Simulation summary

[DFT (r2SCAN)] B4CrV (Immm, orthorhombic): E_above_hull = 18 meV/atom, cohesive energy Ec = 6.03 eV per atom, total DOS at the Fermi energy = 0.40 per eV per atom, unrenormalized Sommerfeld coefficient γ0 = 5.70 mJ/(mol K²), ρ = 5.14 g/cm^3
[r2SCAN+rVV10] Y3InS (Cmcm): E_above_hull = 0.0 meV/atom, cohesive energy Ec = 5.01 eV per atom, total DOS at the Fermi energy = 0.52 per eV per atom, unrenormalized Sommerfeld coefficient γ0 = 6.10 mJ/(mol K²), ρ = 5.24 g/cm^3
[DFT (r2SCAN)] Rh3V (Pm-3m, cubic): E_above_hull = 9 meV/atom, cohesive energy Ec = 5.66 eV per atom, total DOS at the Fermi energy = 0.52 per eV per atom, unrenormalized Sommerfeld coefficient γ0 = 4.96 mJ/(mol K²), ρ = 11.11 g/cm^3
[DFT (r2SCAN)] CoMgSb (R-3m, rhombohedral): E_above_hull = 165 meV/atom, cohesive energy Ec = 3.14 eV per atom, total DOS at the Fermi energy = 0.47 per eV per atom, unrenormalized Sommerfeld coefficient γ0 = 3.33 mJ/(mol K²), ρ = 6.30 g/cm^3, SOC-corrected formation energy = -0.142 eV per atom
[DFT (r2SCAN)] Pt6SnV (P4/mmm, tetragonal): E_above_hull = 3 meV/atom, cohesive energy Ec = 5.71 eV per atom, total DOS at the Fermi energy = 0.50 per eV per atom, unrenormalized Sommerfeld coefficient γ0 = 9.36 mJ/(mol K²), ρ = 17.87 g/cm^3, SOC-corrected formation energy = -0.428 eV per atom
[DFT (r2SCAN)] AlGa8In2 (P4/mmm, tetragonal): E_above_hull = 106 meV/atom, cohesive energy Ec = 2.72 eV per atom, total DOS at the Fermi energy = 0.40 per eV per atom, unrenormalized Sommerfeld coefficient γ0 = 10.3 mJ/(mol K²), ρ = 6.06 g/cm^3
[r2SCAN+rVV10] BiSb4Sn5 (I4/mmm, tetragonal): E_above_hull = 23 meV/atom, cohesive energy Ec = 3.09 eV per atom, total DOS at the Fermi energy = 0.38 per eV per atom, unrenormalized Sommerfeld coefficient γ0 = 9.0 mJ/(mol K²), ρ = 7.40 g/cm^3, SOC-corrected formation energy = 0.013 eV per atom
[DFT (r2SCAN)] Au2CaPt (P4/mmm, tetragonal): E_above_hull = 99 meV/atom, cohesive energy Ec = 4.26 eV per atom, total DOS at the Fermi energy = 0.16 per eV per atom, unrenormalized Sommerfeld coefficient γ0 = 1.56 mJ/(mol K²), ρ = 14.29 g/cm^3, SOC-corrected formation energy = -0.595 eV per atom
[DFT (r2SCAN)] Co4Ge7Sc4 (I4/mmm, tetragonal): E_above_hull = 0.0 meV/atom, cohesive energy Ec = 4.71 eV per atom, total DOS at the Fermi energy = 0.51 per eV per atom, unrenormalized Sommerfeld coefficient γ0 = 18.0 mJ/(mol K²), ρ = 6.78 g/cm^3
[r2SCAN+rVV10] PdNTe (P21/c): E_above_hull = 97 meV/atom, cohesive energy Ec = 4.08 eV per atom, total DOS at the Fermi energy = 0.24 per eV per atom, unrenormalized Sommerfeld coefficient γ0 = 1.68 mJ/(mol K²), ρ = 6.17 g/cm^3, SOC-corrected formation energy = -0.162 eV per atom
[DFT (r2SCAN)] Ti2Ta2C3 (C2/m): E_above_hull = 50 meV/atom, cohesive energy Ec = 7.72 eV per atom, total DOS at the Fermi energy = 0.29 per eV per atom, unrenormalized Sommerfeld coefficient γ0 = 4.83 mJ/(mol K²), ρ = 9.82 g/cm^3, SOC-corrected formation energy = -0.849 eV per atom
[r2SCAN+rVV10] Ba3Au4Bi4 (Immm): E_above_hull = 73 meV/atom, cohesive energy Ec = 3.61 eV per atom, total DOS at the Fermi energy = 0.22 per eV per atom, unrenormalized Sommerfeld coefficient γ0 = 5.7 mJ/(mol K²), ρ = 9.87 g/cm^3, SOC-corrected formation energy = -0.658 eV per atom
[DFT (r2SCAN)] Bi2IrO8Pd (P2/m, monoclinic): E_above_hull = 118 meV/atom, cohesive energy Ec = 4.03 eV per atom, total DOS at the Fermi energy = 0.25 per eV per atom, unrenormalized Sommerfeld coefficient γ0 = 7.0 mJ/(mol K²), ρ = 8.90 g/cm^3, SOC-corrected formation energy = -0.750 eV per atom
[DFT (r2SCAN)] Cu2Ga3Mg2 (C2/m, monoclinic): E_above_hull = 33 meV/atom, cohesive energy Ec = 2.99 eV per atom, total DOS at the Fermi energy = 0.24 per eV per atom, unrenormalized Sommerfeld coefficient γ0 = 3.99 mJ/(mol K²), ρ = 5.69 g/cm^3
[DFT (r2SCAN)] Au6MgY (C2/m, monoclinic): E_above_hull = 38 meV/atom, cohesive energy Ec = 3.84 eV per atom, total DOS at the Fermi energy = 0.33 per eV per atom, unrenormalized Sommerfeld coefficient γ0 = 6.24 mJ/(mol K²), ρ = 14.43 g/cm^3, SOC-corrected formation energy = -0.550 eV per atom
[DFT (r2SCAN)] AgCuLa2Si2 (P-6m2, hexagonal): E_above_hull = 26 meV/atom, cohesive energy Ec = 4.62 eV per atom, total DOS at the Fermi energy = 0.26 per eV per atom, unrenormalized Sommerfeld coefficient γ0 = 3.72 mJ/(mol K²), ρ = 6.18 g/cm^3
[DFT (r2SCAN)] Ga5MnRh4 (P4/mmm, tetragonal): E_above_hull = 38 meV/atom, cohesive energy Ec = 4.53 eV per atom, total DOS at the Fermi energy = 0.29 per eV per atom, unrenormalized Sommerfeld coefficient γ0 = 6.9 mJ/(mol K²), ρ = 9.92 g/cm^3
[DFT (r2SCAN)] YV2Ge2 (I4/mmm): E_above_hull = 15 meV/atom, cohesive energy Ec = 4.87 eV per atom, total DOS at the Fermi energy = 0.42 per eV per atom, unrenormalized Sommerfeld coefficient γ0 = 4.90 mJ/(mol K²), ρ = 6.35 g/cm^3
[DFT (r2SCAN)] BaCu3Pt2 (P6/mmm, hexagonal): E_above_hull = 130 meV/atom, cohesive energy Ec = 4.49 eV per atom, total DOS at the Fermi energy = 0.26 per eV per atom, unrenormalized Sommerfeld coefficient γ0 = 3.66 mJ/(mol K²), ρ = 11.13 g/cm^3, SOC-corrected formation energy = -0.285 eV per atom
[DFT (r2SCAN)] CoMgNi (Amm2, orthorhombic): E_above_hull = 27 meV/atom, cohesive energy Ec = 3.77 eV per atom, total DOS at the Fermi energy = 0.62 per eV per atom, unrenormalized Sommerfeld coefficient γ0 = 4.41 mJ/(mol K²), ρ = 6.03 g/cm^3
[DFT (r2SCAN)] Au4CuGa2Y (R-3m, rhombohedral): E_above_hull = 60 meV/atom, cohesive energy Ec = 3.84 eV per atom, total DOS at the Fermi energy = 0.32 per eV per atom, unrenormalized Sommerfeld coefficient γ0 = 6.00 mJ/(mol K²), ρ = 12.41 g/cm^3, SOC-corrected formation energy = -0.424 eV per atom
[DFT (r2SCAN)] TiRu5Al4 (P4/mmm): E_above_hull = 20 meV/atom, cohesive energy Ec = 5.81 eV per atom, total DOS at the Fermi energy = 0.70 per eV per atom, unrenormalized Sommerfeld coefficient γ0 = 16.5 mJ/(mol K²), ρ = 8.13 g/cm^3
[DFT (r2SCAN)] Au2Bi (Fd-3m): E_above_hull = 27 meV/atom, cohesive energy Ec = 3.02 eV per atom, total DOS at the Fermi energy = 0.21 per eV per atom, unrenormalized Sommerfeld coefficient γ0 = 1.50 mJ/(mol K²), ρ = 15.49 g/cm^3, SOC-corrected formation energy = 0.058 eV per atom [expt.: Sommerfeld coefficient = 2.301 mJ/(mol K²) (by low-temperature heat capacity, on a single crystal), density = 15.891 g/cm³ (maldonite (Cu2Mg type), 298 K, X-ray diffraction)]
[DFT (r2SCAN)] S6Sc5 (C2/m, monoclinic): E_above_hull = 0.0 meV/atom, cohesive energy Ec = 5.65 eV per atom, total DOS at the Fermi energy = 0.43 per eV per atom, unrenormalized Sommerfeld coefficient γ0 = 11.2 mJ/(mol K²), ρ = 3.31 g/cm^3